{"compound": "ZrPdNiAl", "space_group": "F-43m", "method": "PBEsol+DMFT", "electronic heat capacity coefficient [mJ/(mol K²)]": 8.204}
{"compound": "IrPd2AgO6", "space_group": "#146", "method": "PBEsol+DMFT", "electronic heat capacity coefficient [mJ/(mol K²)]": 16.85}
{"compound": "Hf4FeIr3", "space_group": "#139", "method": "PBEsol+DMFT", "electronic heat capacity coefficient [mJ/(mol K²)]": 34.352}
{"compound": "Fe4Ti3Si", "space_group": "#229", "system": "at 15 gigapascals", "method": "PBEsol+DMFT", "electronic heat capacity coefficient [mJ/(mol K²)]": 2.976}
{"compound": "TiRh", "space_group": "#123", "method": "PBEsol+DMFT", "electronic heat capacity coefficient [mJ/(mol K²)]": 7.740, "experimental value": "TiRh (phase not stated): Sommerfeld coefficient = 4.92 mJ/(mol K²) (low-temperature specific heat)"}
{"compound": "TiPtNiZn", "space_group": "#119", "method": "PBEsol+DMFT", "electronic heat capacity coefficient [mJ/(mol K²)]": 4.044}
{"compound": "L12 AuNi3", "method": "PBEsol+DMFT", "electronic heat capacity coefficient [mJ/(mol K²)]": 79.64}
{"compound": "MgRuAgSi", "space_group": "#216", "method": "PBEsol+DMFT", "electronic heat capacity coefficient [mJ/(mol K²)]": 4.992}
{"compound": "Ta7Ni", "space_group": "I4/mmm", "system": "at 4.5 GPa", "method": "PBEsol+DMFT", "electronic heat capacity coefficient [mJ/(mol K²)]": 12.952}
{"compound": "HfTiV2Ge2", "space_group": "#107", "method": "PBEsol+DMFT", "electronic heat capacity coefficient [mJ/(mol K²)]": 9.924}
{"compound": "NiAgCu3(11-20)", "space_group": "#160", "system": "film 3.9 angstroms in thickness", "method": "PBEsol+DMFT", "electronic heat capacity coefficient [mJ/(mol K²)]": 14.630}
{"compound": "PrTiGe(100)", "space_group": "#129", "system": "film 4.0 angstroms in thickness", "method": "PBEsol+DMFT", "electronic heat capacity coefficient [mJ/(mol K²)]": 20.634}
{"compound": "Hf2Ir2Co2GaAl", "space_group": "#115", "system": "(001) in-plane biaxial strain of -2.4%, no out-of-plane cell relaxation", "method": "PBEsol+DMFT", "electronic heat capacity coefficient [mJ/(mol K²)]": 33.240}
{"compound": "CrNi3As2", "space_group": "#72", "method": "PBEsol+DMFT", "electronic heat capacity coefficient [mJ/(mol K²)]": 37.230}
{"compound": "Ti3Co2PtGe3", "space_group": "R32", "method": "PBEsol+DMFT", "electronic heat capacity coefficient [mJ/(mol K²)]": 31.185}
{"compound": "TiW2TaSi4", "space_group": "#25", "method": "PBEsol+DMFT", "electronic heat capacity coefficient [mJ/(mol K²)]": 7.552}
{"compound": "Fe3Sn", "space_group": "#221", "method": "PBEsol+DMFT", "electronic heat capacity coefficient [mJ/(mol K²)]": 123.92}
{"compound": "V3InN", "space_group": "#221", "method": "PBEsol+DMFT", "electronic heat capacity coefficient [mJ/(mol K²)]": 29.950}
{"compound": "Ti2TaW5", "space_group": "#12", "system": "(001)-plane biaxial strain: +1.5%", "method": "PBEsol+DMFT", "electronic heat capacity coefficient [mJ/(mol K²)]": 17.488}
{"compound": "ReCoGe", "space_group": "P-62m", "system": "on the lattice of MnCoGe", "method": "PBEsol+DMFT", "electronic heat capacity coefficient [mJ/(mol K²)]": 11.118}
{"compound": "HfNbInAl", "space_group": "#99", "method": "PBEsol+DMFT", "electronic heat capacity coefficient [mJ/(mol K²)]": 4.400}
{"compound": "IrCo2Cu2Al", "space_group": "#44", "system": "at 3 gigapascals", "method": "PBEsol+DMFT", "electronic heat capacity coefficient [mJ/(mol K²)]": 55.260}
{"compound": "Sn3Ti3CoSeS", "space_group": "#174", "method": "PBEsol+DMFT", "electronic heat capacity coefficient [mJ/(mol K²)]": 23.904}
{"compound": "MoP", "space_group": "#109", "method": "PBEsol+DMFT", "electronic heat capacity coefficient [mJ/(mol K²)]": 3.478, "experimental value": "MoP (P-6m2): Sommerfeld coefficient = 2.38 mJ/(mol K²) (from the heat capacity, on a single crystal)"}
{"compound": "CaRhFeAsP", "space_group": "#5", "method": "PBEsol+DMFT", "electronic heat capacity coefficient [mJ/(mol K²)]": 11.180}
{"compound": "Ti3Sn", "space_group": "Pm-3m", "method": "PBEsol+DMFT", "electronic heat capacity coefficient [mJ/(mol K²)]": 18.020}
{"compound": "PdNi2", "space_group": "#164", "system": "(0001)-plane biaxial strain: +0.75%", "method": "PBEsol+DMFT", "electronic heat capacity coefficient [mJ/(mol K²)]": 78.54}
{"compound": "TiVMo2N2", "space_group": "#38", "method": "PBEsol+DMFT", "electronic heat capacity coefficient [mJ/(mol K²)]": 10.344}
{"compound": "Ta4ZrFe5", "space_group": "#123", "system": "at 6 gigapascals", "method": "PBEsol+DMFT", "electronic heat capacity coefficient [mJ/(mol K²)]": 72.08}
{"compound": "Cr2MoVN4", "space_group": "#187", "system": "(0001)-plane biaxial strain: -1.5%", "method": "PBEsol+DMFT", "electronic heat capacity coefficient [mJ/(mol K²)]": 13.624}
{"compound": "NbAl3CN3", "space_group": "#156", "method": "PBEsol+DMFT", "electronic heat capacity coefficient [mJ/(mol K²)]": 5.048}
{"compound": "Ir8Ni", "space_group": "#139", "system": "at 15 gigapascals", "method": "PBEsol+DMFT", "electronic heat capacity coefficient [mJ/(mol K²)]": 23.787}